First-principles data

formula  symmetry  case  experiment  method  remark  total magnetic moment per atom [μB/atom]
MoFeP  P-62m, hexagonal  -  -  r2SCAN  -  0.00
dititanium carbide (Ti2C)  Pnma, orthorhombic  -  -  r2SCAN  -  0.00
NbMnAs  P-62m, hexagonal  -  -  HSE06  not the ground state  1.23
ZrPdSb  Pnma, orthorhombic  -  -  PBEsol  -  0.00
perovskite rubidium cobalt trifluoride  -  -  -  r2SCAN  in its own antiferromagnetic order  0.00
Co3Ge  Immm, orthorhombic  -  -  r2SCAN  -  1.26
TaRhCoPt  Pmmm, orthorhombic  +1% [001] uniaxial strain  -  PBEsol+SOC  -  0.17
Sr2Au2NiO2Se2  I4/mmm, tetragonal  -  -  MS-PBEl  -  0.15
Mn5Ru6Ga  Cmmm  -  -  r2SCAN  -  1.24
chromium ditelluride (CrTe2)  P6_3/mmc, hexagonal  -  CrTe2 (P-3m1): saturation moment per atom = 0.5667 μB  r2SCAN+rVV10  -  0.00
LiV3Cl8  R-3m  -  -  r2SCAN+U+rVV10  -  0.67
VCoNi6  Amm2, orthorhombic  -  -  r2SCAN  -  0.40